The ionization energy of La is 5.58 eV.

In the gas phase, K has an ionization energy of 4.34 eV as a free atom.

Tables give the ionization energy of Ba as 5.21 eV.

The ionization energy of the Mn atom is 7.43 eV.

The ionization energy of Ne is 21.56 eV.

What is the ionization energy of Dy? It is 5.94 eV.